Fe2PtPd (Cmmm) by EAM (force field) => shear modulus (Hill average) 58.09 GPa, Young's modulus (Hill average) 158.4 GPa, Poisson's ratio (Hill average) 0.364, longitudinal speed of sound in a polycrystal 4.530 km/s, transverse speed of sound in a polycrystal 2.097 km/s, elastic Debye temperature 299.2 K
RbAuPaTe3 (Cmcm) by r2SCAN+rVV10 => band centre from the valence band top (filled shells, Pa 5f) -0.70 eV, electrons per atom (filled shells, Te 5s) 1.7, band centre from the valence band top (filled shells, Te 5s) -11.29 eV, electrons per atom (filled shells, Te 5p) 4.5, band centre from the valence band top (filled shells, Te 5p) -2.76 eV
LiScO2 (I41/amd), on the lattice of LiAlO2 by G0W0+BSE => binding energy of the lowest direct exciton 0.515 eV, energy of the lowest bright exciton 5.427 eV, refractive index at 589 nm with excitons 2.026
ML phosphorene/Ta(110) by r2SCAN+rVV10 (remark: the sheet didn't stay whole) => unrelaxed work of separation 5.31 J/m², spacing 1.75 Å, work function of the contact 4.99 eV, change of vacuum level on adding the sheet -1.15 eV
Ca2Au3Sn5 (Cmc21) by r²SCAN => volume 24 Å³ per atom
AuSn (Fddd) by r²SCAN => formation energy -0.1 eV per atom; vs experiment: AuSn (hexagonal, P63/mmc): formation enthalpy = -30.5 kJ/mol (298 K)
Ca6SbAs2I3 (C2/m) by r2SCAN+rVV10 => field gradient Vzz (Sb) 4.19 ×10²¹ V/m², field gradient's asymmetry (Sb) 0.03, quadrupole coupling size (Sb) 55.1 MHz, highest NQR line (Sb) 16.5 MHz, field gradient Vzz (As) 3.30 ×10²¹ V/m², field gradient's asymmetry (As) 0.01
Cs6GaBi3 (P21/m) by r2SCAN+rVV10 => shear modulus 8 GPa, Young's modulus 20 GPa
GdFe(CN)6·4H2O (Cmcm) by r2SCAN+rVV10 => magnetisation 0.22 T
defect chalcopyrite mercury gallium selenide by G0W0@r2SCAN => calculated band gap by G0W0 2.13 eV; vs experiment: band gap = 1.95 eV
SmCr2B6 (Immm) by r²SCAN => field gradient Vzz (Cr) 3.88 ×10²¹ V/m², field gradient's asymmetry (Cr) 0.45, quadrupole coupling size (Cr) 14.1 MHz, highest NQR line (Cr) 7.26 MHz
trigonal La2O2Se(0001) on monoclinic HfS3(001) by r2SCAN+rVV10 => work of separation 0.406 J/m², shortest distance across 3.31 Å, interface dipole -0.0617 eV
Mg2Au6Sn (C2/m) by r²SCAN => states at the Fermi level per eV per atom of its element (Au 5d) 0.062, states at the Fermi level per eV per atom of its element (Sn 5s) 0.083, states at the Fermi level per eV per atom of its element (Sn 5p) 0.45
CoCuSn (I4mm), under 8 GPa by HSE => magnetic moment 0.5 μB per atom
iron tetraboride (P63/mmc), (10-10) facet, film 9.9 angstroms in thickness by BEEF-vdW (remark: doubtful: it includes the strain energy of another functional's geometry) => surface energy 2.5 J/m²
AgCuCdSiSe4 (I-4), Cu vacancy by HSE => transition level above valence band (0/-1) 0.07 eV, transition level below conduction band (0/-1) 1.30 eV
Al4B2N4AsP (Cm) by r2SCAN+D3(BJ)-ATM => electron effective mass 0.32 electron masses
C13H16O4 (P21) by r2SCAN+rVV10 => volume 9 Å³ per atom
SbAsP2 (Cm) by r2SCAN+rVV10 => mean phonon frequency (Sb) 114 cm-1, mean phonon frequency (As) 151 cm-1, mean phonon frequency (P) 273 cm-1
Ba3Fe2AlO9 (P-3m1) by r2SCAN+U => magnetisation 0.56 T, spin polarisation at Fermi level -45 %
Hf5Al3N (P63/mcm), neutral N vacancy, N-rich by r²SCAN => formation energy 3.6 eV
AgNpTiO6 (P-31c) by r²SCAN => nearest neighbours (Ti–O) 1.96 Å, nearest neighbours (Np–O) 2.02 Å, nearest neighbours (Ag–O) 2.42 Å
NpB2Ge (R-3m) by HISS => calculated band gap 0.0 eV
MgIn2O4 (P4122) by r²SCAN => energy above hull 27 meV/atom, cohesive energy 4.70 eV/atom, density 6.03 g/cm³
La3Al11 (Immm) by r²SCAN => bulk modulus 74 GPa
CaIrZnIn (Cmc21) by r²SCAN => quadrupole coupling size (Zn) 12.3 MHz, highest NQR line (Zn) 3.61 MHz, field gradient Vzz (In) 7.54 ×10²¹ V/m², field gradient's asymmetry (In) 0.53, quadrupole coupling size (In) 141 MHz, highest NQR line (In) 22.9 MHz
TiTaRu4AlSi (P4/mmm) by HSE => magnetic moment 0.0 μB per atom
LaBiO3 (R3c) by r²SCAN => elastic constant (C11) 100 GPa, elastic constant (C12) 69.4 GPa, elastic constant (C13) 19.3 GPa, elastic constant (C33) 47.8 GPa, elastic constant (C44) 18.8 GPa, elastic constant (C14) 5.7 GPa
La2AuGa10 (I4/mmm) by r²SCAN => colour CIELAB (L*) 83, colour CIELAB (a*) 1, colour CIELAB (b*) -2, colour CIELAB (C*) 2
non-crystalline 39.2B2O3·27.5Al2O3·33.3SiO2 by r2SCAN+rVV10 (remark: a learned potential made the glass) => mean Born charge (Al) 2.72 e, mean Born charge (B) 2.22 e, mean Born charge (O) -1.61 e, mean Born charge (Si) 3.20 e
Mg8PdCu2 (Immm) by r²SCAN => states at the Fermi level per eV per atom of its element (Pd 4d) 0.11, states at the Fermi level per eV per atom of its element (Cu 3d) 0.045
LiTl2InF6 (Fm-3m) by r2SCAN shifted to the HSE06 gap => refractive index at long wavelengths 1.78, electronic permittivity 3.15, refractive index at 589 nm 1.81, Abbe number 33, onset of direct absorption at 1 per μm 5.18 eV, calculated onset above band gap 0.03 eV